Simulation summary

K3MoO(SH)S3 (space group Pmn21) by r²SCAN+rVV10 -> bulk over shear modulus 1.76, longitudinal sound speed 3.92 km/s, transverse sound speed 2.23 km/s, mean sound speed 2.48 km/s, Debye temperature 255 K, minimum lattice thermal conductivity 0.56 W/(m K)
BaMo$_{4}$O$_{16}$Y$_{2}$ (space group C2/c) by r2SCAN meta-GGA -> distance to the next valence band 0.00 eV
2H-MoS$_{2}$, $\mathrm{Mg_{i}}$ center, at the chemical potential limit most favorable to the defect by r²SCAN+rVV10 with HSE06 band edges (remark: further charges may be stable) -> formation energy with Fermi level at valence band top (charge +2) 0.23 eV, formation energy with Fermi level at valence band top (charge +1) 1.40 eV, formation energy with Fermi level at valence band top (charge 0) 2.78 eV
O$_{3}$S (space group P2$_{1}$/c) by GW (G0W0 from HSE06) -> calculated widest gap near the Fermi level 9.621 eV, calculated gap between filled and empty levels 9.621 eV
MgZnO2 (space group Pna21), (100) surface, 14.1 Å film by PBEsol+D3 -> calculated smallest direct gap 2.001 eV; vs experimental value: MgZnO2 (alloy, P63mc): band gap = 4.5 eV (film)
CrF$_{5}$Sc (space group P4/nmm) by r²SCAN+U -> net magnetic moment 0.00 μB/atom
BiNi$_{2}$Y$_{6}$ (space group Immm) by r2SCAN meta-GGA -> interband ε2 (0.5 eV) 69, interband ε2 (0.75 eV) 44, interband ε2 (1 eV) 34, interband ε2 (1.25 eV) 23, interband ε2 (1.5 eV) 19, interband ε2 (2 eV) 14
LaNiZn (space group P-62m) by r2SCAN meta-GGA -> resistivity times mean free path along worst axis 20.7 ×10⁻¹⁶ Ω m²
Mg2FeWO6 (space group P21/c) by r²SCAN+U -> Neel temperature 14 K, mean field temperature 19 K, Curie Weiss temperature -24 K, magnon bandwidth 2.8 meV, fastest magnon speed 1.8 km/s, slowest magnon speed 1.4 km/s
C$_{6}$H$_{8}$Cl$_{2}$N$_{2}$O$_{2}$Zn (space group Pc), n-type carriers by HSE06 with spin–orbit coupling (remark: The electrons are so heavy that they may hop rather than move in bands, which the calculation assumes) -> Seebeck coefficient at 300 K (doping 1e+18 per cm³) -712 μV/K, Seebeck coefficient at 300 K (doping 1e+19 per cm³) -513 μV/K, Seebeck coefficient at 300 K (doping 1e+20 per cm³) -315 μV/K, Seebeck coefficient at 300 K (doping 1e+21 per cm³) -117 μV/K
Ho6FeSb2 (space group P-62m, No. 189) by r²SCAN+rVV10 -> interband ε2 (0.5 eV) 46, interband ε2 (0.75 eV) 37, interband ε2 (1 eV) 30, interband ε2 (1.25 eV) 26, interband ε2 (1.5 eV) 19, interband ε2 (2 eV) 13
AuO$_{2}$Sc (space group R$\bar{3}$m) by r2SCAN meta-GGA -> calculated smallest direct gap 2.312 eV
Sn5Te6 (space group R-3m), (01-12) surface, ending in half a plane of Sn over Sn, Te, Te, Te, Sn, Sn and Te by r²SCAN+rVV10 -> outer atoms move out from slab middle (Sn) -0.23 Å
MoPa$_{2}$Si$_{2}$ (space group P4/mbm) by r2SCAN meta-GGA -> mean Bader charge (Pa) 1.23 e, mean Bader charge (Mo) -0.22 e, mean Bader charge (Si) -1.12 e
Mg$_{2}$Sr Laves phase(0001) surface, Mg termination above Sr by r2SCAN meta-GGA -> work function 3.08 eV
AsGa, $\mathrm{Sn_{Ga}}$-$\mathrm{Ga_{As}}$ complex by r2SCAN meta-GGA (remark: Ga_As–Sn_Ga(-1) can rearrange into a lower defect) -> binding energy (positive if they attract) (Ga_As(-2) + Sn_Ga(+1) → Ga_As–Sn_Ga(-1)) 1.07 eV